Calculated properties

YSc7B16 in P6/mmm
functional: r2SCAN
net magnetization: 0.00 Bohr magnetons per atom

MnTeO3 in Pnma
functional: r2SCAN+U
Néel point: 47 K
MFA critical temperature T_c: 65 K
Curie–Weiss temperature: -72 K
spin wave (SW) bandwidth W_SW: 6.8 meV
maximum magnon propagation speed: 2.6 km s⁻¹
measured: Néel temperature 61 K (orthorhombic high-pressure form, MnSeO3 type), Curie-Weiss temperature -130 K (orthorhombic high-pressure form, MnSeO3 type)

MoAlB MAB phase
functional: r2SCAN
compression modulus: 225 GPa
measured: bulk modulus 232.9 GPa (layered orthorhombic MoAlB, ceramic, 300 K, resonant ultrasound spectroscopy)

Bi2Nb3S6 in P6_3/mcm
functional: r2SCAN
size of the Nb NMR quadrupolar coupling C_Q: 40.2 MHz
max. NQR freq. (Nb): 6.66 MHz

LaYPdPt in Amm2
functional: r2SCAN
modulus of rigidity: 27.5 GPa
E-modulus: 74.7 GPa
Poisson's ratio (μ): 0.36
ρ_calc: 9.25 g/cm3
bulk modulus (K): 87.9 GPa
A_U: 0.40

Pa2O4S in R-3m
functional: r2SCAN
E_above_hull: 17 meV atom⁻¹
E_coh: 7.31 eV atom⁻¹
ρ_calc: 9.65 g/cm3
formation energy per atom including spin-orbit coupling: -3.467 eV atom⁻¹

TiTaGeC in P-6m2
functional: r2SCAN
ε_2^inter(3 eV): 15
ε_2^inter(5 eV): 12

Ca2NiCu in Amm2
functional: HSE06
lowest Γ-point phonon frequency excluding acoustic modes (imaginary reported as negative): 121.1 cm-1

Tl3YI6 in C2
functional: r2SCAN+rVV10
E_above_hull: 42 meV atom⁻¹
E_coh: 3.07 eV atom⁻¹
ρ_calc: 5.49 g/cm3
formation energy per atom including spin-orbit coupling: -0.996 eV atom⁻¹

Zr2TeS3 in C2/m
functional: r2SCAN+rVV10 shifted to the HSE06 gap
calculated absorption onset relative to the band gap: 0.52 eV
threshold energy for direct absorption of 10 per micrometer: 1.21 eV
absorption coefficient at 589 nm from direct transitions: 31 per μm
ideal solar cell efficiency η (thickness L = 0.5 μm, direct absorption): 9.0 %

tetragonal gamma-lithium metaaluminate
functional: r2SCAN
mean Bader basin volume V_Bader of Li: 3.1 Å³
mean Bader basin volume V_Bader of Al: 3.5 Å³
mean Bader basin volume V_Bader of O: 17.5 Å³

Ba4TiAs4 in P4_2/nmc
functional: r2SCAN+rVV10
in-plane electron effective mass m*_ab: 0.81 m0
electron mass parallel to the c-axis: 0.55 m0

AgPF6 in Fm-3m
functional: r2SCAN
Pugh ratio (K/G): 6.19
longitudinal acoustic velocity: 3.48 km s⁻¹
v_t: 1.27 km s⁻¹
average speed of sound: 1.44 km s⁻¹
Debye temperature (Θ_D): 167 K
minimal lattice thermal conductivity (k_min): 0.51 W m⁻¹ K⁻¹

La3YS6 in R-3
functional: r2SCAN+rVV10
modulus of rigidity: 18.7 GPa
E-modulus: 51.1 GPa
Poisson's ratio (μ): 0.37
ρ_calc: 4.03 g/cm3
bulk modulus (K): 63.2 GPa
A_U: 0.57

TiIrCdAl in F-43m
functional: TASK
effective mass of electrons: 1.35 m0

Cs2Sc2Sb2S in I4/mmm
functional: HSE06
calculated electronic band gap E_g with SOC included: 0.00 eV

tribasic sodium phosphate in Pnma
functional: HSE06+D3(BJ)
calculated direct band gap: 5.684 eV

RbInI4 in R3c
functional: r2SCAN+rVV10
mean Bader basin volume V_Bader of Rb: 30.4 Å³
mean Bader basin volume V_Bader of In: 21.2 Å³
mean Bader basin volume V_Bader of I: 53.8 Å³

Ti3Fe2Al3 in P-62m
functional: r2SCAN + SOC
spin magnetization: 0.17 T

amorphous indium gallium oxide (Ga/(In+Ga) = 0.27)
functional: r2SCAN+rVV10
remark: a learned potential made the glass; this method failed its lab check; its conductivities tend to be low
vibrational thermal conductivity at 100 K in the Allen–Feldman model: 0.437 W m⁻¹ K⁻¹
vibrational thermal conductivity at 150 K in the Allen–Feldman model: 0.568 W m⁻¹ K⁻¹
vibrational thermal conductivity at 200 K in the Allen–Feldman model: 0.658 W m⁻¹ K⁻¹
vibrational thermal conductivity at 250 K in the Allen–Feldman model: 0.720 W m⁻¹ K⁻¹
vibrational thermal conductivity at 400 K in the Allen–Feldman model: 0.814 W m⁻¹ K⁻¹
vibrational thermal conductivity at 500 K in the Allen–Feldman model: 0.842 W m⁻¹ K⁻¹

Ba6PtS5 in C2/m, P-for-S substitution (P(S)) (site 3 of 3), 1 in 15
functional: PBEsol
substitutional energy: 3.38 eV

LiYPtSn in F-43m
functional: r2SCAN
electron effective mass for density of states calculations: 3.6 m0
effective density of states in the conduction band at 300 K: 1.7e+20 cm^-3
ΔE to next CB: 1.74 eV
hole mass: 0.26 m0
DOS effective mass m*_DOS (holes): 1.7 m0
VB effective density of states at 300 K: 5.4e+19 cm^-3

C11H16Cl3N5Pd in P-1, N monovacancy (V(N)), site 2i at 0.1 0.8 0.45
functional: HSE06
donor level (1+/0) above E_v: 0.78 eV
donor level (1+/0) below E_c: 3.09 eV
acceptor level (0/1−) above E_v: 3.47 eV
acceptor level (0/1−) below E_c: 0.39 eV

amorphous As50Sb20Te30
functional: r2SCAN+rVV10
remark: a learned potential made the glass
density d: 5.57 g/cm3